{"formula": "ScPdZnAl", "sg": "F-43m", "xc": "r²SCAN", "R(450 nm) [%]": 33, "R(550 nm) [%]": 49, "R(633 nm) [%]": 63, "R(650 nm) [%]": 65}
{"formula": "Li2BeSi", "sg": "F-43m", "xc": "GGA-PBEsol", "formation energy per atom [eV per atom]": -0.18}
{"formula": "YCuSe2", "sg": "P2/m", "case": "bromine atom occupying a selenium lattice site, 2m site (0.25, 0, 0.67), most favorable growth conditions for the defect", "xc": "r2SCAN with HSE06 band edges", "remark": "further charges may be stable", "defect formation energy E^f for a mid-gap Fermi level [eV]": 0.93}
{"formula": "Mn5Co2", "sg": "R-3m", "xc": "r²SCAN", "volumetric mass density [g/cm3]": 7.31}
{"formula": "SiSCl", "sg": "P-1", "xc": "r2SCAN+rVV10", "EFG V_zz (Cl) [×10²¹ V/m²]": 19.1, "EFG asymmetry parameter η at the Cl site": 0.05, "magnitude of e²qQ/h at the Cl site [MHz]": 37.7, "Cl NQR frequency ν_NQR (highest line) [MHz]": 18.9}
{"formula": "Sb2O3", "sg": "P2_1/c", "case": "-3.6% biaxial strain in (010), no Poisson relaxation", "xc": "r2SCAN+D3(BJ)", "remark": "doubtful: it relaxed to a cell whose proportions differ from the given one's by over 8%; without LO-TO splitting", "highest optical phonon frequency at Γ [cm⁻¹]": 693, "measured": "unstrained Sb2O3 (Pccn): highest zone-centre phonon = 683 cm⁻¹ (by Raman scattering)"}
{"formula": "CrB-type VB", "case": "negative charge carriers (e⁻)", "xc": "HSE06 + SOC", "Seebeck coefficient α for a doping density of 1e+18/cm³ at 300 K [μV K⁻¹]": -18, "Seebeck coefficient α for a doping density of 1e+19/cm³ at 300 K [μV K⁻¹]": -18, "Seebeck coefficient α for a doping density of 1e+20/cm³ at 300 K [μV K⁻¹]": -18, "Seebeck coefficient α for a doping density of 1e+21/cm³ at 300 K [μV K⁻¹]": -15}
{"formula": "Ca2YGa6", "sg": "P6/mmm", "xc": "r²SCAN", "d_NN(Ga–Ga) [Å]": 2.42, "distance between the nearest yttrium and gallium atoms [Å]": 3.24, "distance between the nearest calcium and gallium atoms [Å]": 3.26}
{"formula": "Ac2NBr3", "sg": "Ibam", "xc": "r2SCAN + SOC", "energy separation of the spin-split valence bands [meV]": 0.00, "valence-band spin-splitting strength α_v [eV Å]": 0.00, "conduction-band spin splitting [meV]": 0.00, "conduction band spin splitting parameter α_c [eV Å]": 0.00}
{"formula": "CaSn3Te4", "sg": "I4/mmm", "xc": "r2SCAN+rVV10", "average QTAIM charge of Ca [e]": 1.46, "average QTAIM charge of Sn [e]": 0.71, "average QTAIM charge of Te [e]": -0.89}
{"formula": "Ba5Er8Zn4O21", "sg": "I4/m", "xc": "r²SCAN", "specific heat capacity at constant volume c_V (T = 298 K) [J/g·K]": 0.305}
{"formula": "YNi3Ga2", "sg": "Cmmm", "xc": "r²SCAN", "cell volume per atom [Å³ per atom]": 14.6, "measured": "YNi3Ga2 (P6/mmm): volume = 14.99 Å³/atom (diffraction)"}
{"formula": "TaNbFe2Sb2", "sg": "Pm", "xc": "r²SCAN", "energy separation between the two highest valence bands [eV]": 0.00}
{"formula": "InPS3", "sg": "Immm", "xc": "DFT-LDA", "theoretical E_gap [eV]": 0.94}
{"formula": "Y3Bi2Se", "sg": "P-3m1", "xc": "r2SCAN+rVV10", "formation energy per atom [eV per atom]": -1.42}
{"formula": "TlTbSe2", "sg": "R-3m", "case": "at 300 K", "xc": "r2SCAN+rVV10", "median mean free path of heat-carrying phonons [nm]": 9.4, "median group velocity of heat-carrying phonons [km s⁻¹]": 1.6, "median relaxation time of heat-carrying phonons [ps]": 7.0}
{"formula": "CuAl2PN4", "sg": "Pnma", "xc": "HSE", "theoretical E_gap [eV]": 3.65}
{"formula": "MgInCrS4", "sg": "Imma", "xc": "r²SCAN", "remark": "without LO-TO splitting", "highest optical phonon frequency at Γ [cm⁻¹]": 377}
{"formula": "CaPdAg4", "sg": "F-43m", "case": "-0.5% biaxial strain parallel to (111)", "xc": "GGA-PBEsol", "lowest Γ-point phonon frequency excluding acoustic modes (imaginary reported as negative) [cm⁻¹]": 33.85}
{"formula": "Cs2SnTe2Se", "sg": "C2/m", "xc": "r2SCAN+rVV10", "elastic stiffness C46 [GPa]": -0.2}
{"formula": "ThBC", "sg": "P4122", "xc": "r2SCAN+rVV10", "cell volume per atom [Å³ per atom]": 15.1}
{"formula": "Ba4As2HBr", "sg": "R-3m", "xc": "SevenNet-0 (machine-learned potential)", "remark": "doubtful: it relaxed to a cell whose proportions differ from the given one's by over 8%", "lowest Γ-point phonon frequency excluding acoustic modes (imaginary reported as negative) [cm⁻¹]": 33.37}
{"formula": "Hf2MnAl3", "sg": "R-3m", "xc": "r²SCAN", "average QTAIM charge of Hf [e]": 1.00, "average QTAIM charge of Mn [e]": -1.11, "average QTAIM charge of Al [e]": -0.30}
{"formula": "CdZnGe2P4", "sg": "I-4", "case": "Tm on Cd's site, in the growth that favours it most", "xc": "r2SCAN with HSE06 band edges", "defect formation energy E^f for a mid-gap Fermi level [eV]": 1.98}